Computed values

NbW (P4/nmm, #129) was studied in DFT-r2SCAN, where its shear modulus equals 87.5 GPa, its Young's modulus equals 234 GPa, its Poisson ratio equals 0.34, its density equals 13.7 g/cm³, its hydrostatic bulk modulus equals 242 GPa and its universal anisotropy index equals 0.29.

Within DFT-r2SCAN, GaNbO4 (Pnc2, #30) is found to have an electron mass (along a) of 2.9 m_e, an electron mass (along b) of 4.0 m_e and an electron mass (along c) of 4.3 m_e.

Li2InBr3 (P-4m2, #115) was studied in r2SCAN+rVV10, where its theoretical least direct gap equals 3.45 eV.

Within r2SCAN+rVV10, C18H28Br2 (P-1, #2) is found to have an elastic constant (C24) of 1.4 GPa, an elastic constant (C25) of 0.0 GPa, an elastic constant (C26) of -0.8 GPa, an elastic constant (C34) of -2.7 GPa, an elastic constant (C35) of 3.0 GPa and an elastic constant (C36) of 5.7 GPa.

Within DFT-r2SCAN, RbAc(HF2)2F2 (C2/c, #15) is found to have an electron density of states mass of 0.49 m_e, an effective density of conduction states at 300 K of 8.7e+18 per cm³, a distance to the next conduction band of 1.53 eV, a hole mass of 9.4 m_e, a hole density of states mass of 12 m_e and an effective density of valence states at 300 K of 9.9e+20 per cm³.

Within DFT-r2SCAN, CuGa5S8 (P-42m, #111) (remark: signs depend on the cell's orientation) is found to have a piezoelectric stress coefficient (e14) of -0.12 C/m² and a piezoelectric stress coefficient (e36) of -0.06 C/m².

Rb2W3O9(TeO3) (P31c) was studied in DFT-r2SCAN, where its rms displacement along one axis at 298 K (Rb) equals 0.179 Å, its rms displacement along one axis at 298 K (W) equals 0.082 Å, its rms displacement along one axis at 298 K (Te) equals 0.090 Å and its rms displacement along one axis at 298 K (O) equals 0.111 Å.

The Rh_Zr defect in tetragonal ZrO2 was studied in DD-RSH-CAM (remark: further charges may be stable), where its transition level above valence band (-1/-3) equals 4.19 eV and its transition level below conduction band (-1/-3) equals 2.47 eV.

Within r2SCAN+rVV10, La4AsTe2Se (P2/m, #10) is found to have a width of hyperbolic range of 0.00 eV and a mean interband ε2 from 800 to 2500 nm of 14.

Within r2SCAN + SOC, free carriers (electrons) in SrTa2O3(PO4)2 (R-3m, #166) is found to have a highest power factor over relaxation time (300 K) of 9.6 ×10¹⁰ W/(m K² s), a highest power factor over relaxation time (600 K) of 32 ×10¹⁰ W/(m K² s) and a highest power factor over relaxation time (900 K) of 52 ×10¹⁰ W/(m K² s).

Ba2CaCuGa2F14 (C2/c, #15) was studied in DFT-r2SCAN, where its mean on site force constant (Ba) equals 89 N/m, its mean on site force constant (Ca) equals 141 N/m, its mean on site force constant (Cu) equals 241 N/m, its mean on site force constant (Ga) equals 383 N/m and its mean on site force constant (F) equals 118 N/m.

Within r2SCAN+rVV10, the Mössbauer signal from 119Sn nuclei in Cs3Bi3SnS8 (R-3m, #166) is found to have an isomer shift against CaSnO3 or SnO2 (Sn) of 1.08 mm/s, a quadrupole splitting (Sn) of -0.12 mm/s, a field gradient Vzz (Sn) of 1.46 ×10²¹ V/m² and a field gradient's asymmetry (Sn) of 0.00.

Within DFT-r2SCAN, Ru4RhGa5 (P4/mmm) is found to have a plasma frequency of 6.16 eV, a rms Fermi velocity of 5.24 ×10⁵ m/s, a resistivity times mean free path of 8.32 ×10⁻¹⁶ Ω m², a lowest plasma frequency of 5.16 eV, a highest plasma frequency of 6.60 eV and a resistivity times mean free path along best axis of 7.05 ×10⁻¹⁶ Ω m².

Within DFT-r2SCAN, AlVO4 (Cmcm, #63) is found to have a bulk over shear modulus of 1.61, a longitudinal sound speed of 7.81 km/s, a transverse sound speed of 4.55 km/s, a mean sound speed of 5.05 km/s, a Debye temperature of 681 K and a minimum lattice thermal conductivity of 1.9 W/(m K).

Within BEEF-vdW, the (11-20) surface of InAl2B2As5 (R3m, #160) (5.7 Å thick layer) is found to have a surface electron affinity of 4.46 eV.

SnO(SO4) (C2/c, #15) was studied in DFT-r2SCAN (remark: without LO-TO splitting), where its highest zone-center phonon equals 1155 cm-1.

Mg2AsN3 (Cmc2_1, #36) was studied in DFT-r2SCAN, where its hole mass (harmonic mean over directions) equals 1.315 m_e and its highest zone-centre vibration of the computed cell equals 838.4 cm⁻¹.

Li8Mn2Pa2O11 (P1, #1) was studied in r2SCAN+U, where its Curie Weiss temperature equals -9.3 K.

ordered LaAgGe0.5Si0.5 (P3m1, #156) was studied in DFT-r2SCAN, where its permittivity at 633 nm (ε1) equals -0.82 and its permittivity at 633 nm (ε2) equals 18.

YAg5Cl8 (I-4) was studied in DFT-r2SCAN, where its energy above hull equals 31 meV/atom, its cohesive energy equals 3.24 eV/atom and its density equals 4.90 g/cm³.

Experiment gives unstrained Bi2S3 (Pnma) a volume of 25.35 Å³/atom (diffraction). Within HSE06+D3(BJ), stibnite-type Bi2S3 (-0.8% [001] uniaxial strain) is found to have a volume of 23.5 Å³/atom.

Within DFT-r2SCAN, RhTaO4 (I41md) is found to have a distance to the next valence band of 0.45 eV.

ordered Al0.5Ga1.5SiO5 (Pnn2, #34) was studied in DFT-PBEsol, where its longitudinal speed of sound in a polycrystal equals 7.613 km/s, its transverse speed of sound in a polycrystal equals 4.190 km/s and its elastic Debye temperature equals 616.3 K.

Within DFT-HSE06, NaPu4Br10 (I4/m, #87) is found to have a theoretical gap of one spin of 5.40 eV.